DFT results

We ran a learned potential, harmonic, on a structure that the potential relaxed and DFT didn't on trigonal BaCdBiH in P3m1 (element: Ba) and found that its MLIP-predicted lowest ω<sub>opt</sub>(Γ) (< 0 if imaginary) is 81 cm⁻¹, its MLIP highest zone-center phonon frequency without the non-analytical correction is 1101 cm⁻¹, its minimum phonon frequency over cell-doubling q-points with a machine-learned interatomic potential (negative values denote imaginary frequencies) is 34 cm⁻¹, its imaginary soft-mode frequency from an ML potential (most negative value, 0 if none) is 0 cm⁻¹, its phonon ω<sub>max</sub> (MLIP) is 1183 cm⁻¹ and its average vibrational frequency calculated with a machine-learned force field is 266 cm⁻¹.
We ran r2SCAN+D3(BJ) on a nanosheet of CdI2-type cobalt(IV) oxide (3-layer-thick film) and found that its cleavage energy is 0.38 J m-2.
We ran SevenNet-0 (machine-learned potential) on CrB-type NbB in Cmcm (+0.5% uniaxial strain along [010]) and found that its wavenumber of the lowest-lying optical phonon at the Brillouin zone centre (negative if imaginary) is 130.7 cm⁻¹.
We ran r2SCANh on BeSiAs2 in Pmc21 and found that its magnetic moment is 0.00 μ_B/atom.
We ran PET-OMAD-S (machine-learned potential) on trigonal NbMo<sub>2</sub> in P-3m1 and found that its wavenumber of the lowest-lying optical phonon at the Brillouin zone centre (negative if imaginary) is 189.6 cm⁻¹.
When rhombohedral BeCr<sub>12</sub>GeO<sub>21</sub> in R3 is calculated with DFT-HSE06, the magnetic moment is 0.00 μ_B/atom.
We ran DFT-PBE on Li2O in Fm-3m and found that its mean atomic volume is 8.3 Å³/atom. Experimentally, it has a volume of 8.18 Å³/atom (diffraction).
We ran DFT (LDA) on trigonal Sr<sub>2</sub>(BH<sub>4</sub>)I<sub>3</sub> in P3m1 and found that its magnetic moment is 0.00 μ_B/atom.
We ran DFT-HSE06 on PNCl2 in P41 and found that its calculated direct band gap is 6.00 eV.
We ran DFT (LDA) on NaCl-type barium monoselenide and found that its electron band mass is 0.38 m0.
When Co5(PO4)3 in C2 is calculated with DFT-r2SCAN, the specific capacity for lithium down to 1.5 V is 416 mAh/g and the volume expansion on discharge to 1.5 V vs. Li metal is 4 %.
We ran G₀W₀@r2SCAN on Ca3As4 in Ibam and found that its min. E<sub>g</sub>^dir (G0W0, r2SCAN start) is 0.83 eV and its offset of the smallest direct gap above the band gap in G0W0 starting from r2SCAN is 0.13 eV.
We ran DFT-r2SCAN on trigonal Li<sub>2</sub>Cu(CN)<sub>3</sub> in P3m1 and found that its calculated band gap is 1.89 eV.
We ran DFT-r2SCAN on orthorhombic GeTa<sub>2</sub>Te<sub>4</sub> in Cmce and found that its magnetic moment is 0.00 μ_B/atom.
When EuSn3I8 in R-3m is calculated with r2SCAN+rVV10, the mean atomic volume is 41.4 Å³/atom.
When ZnIn2ZrS4 in P2/m is calculated with r2SCAN+rVV10, the ΔE<sub>f</sub> is -0.94 eV/atom.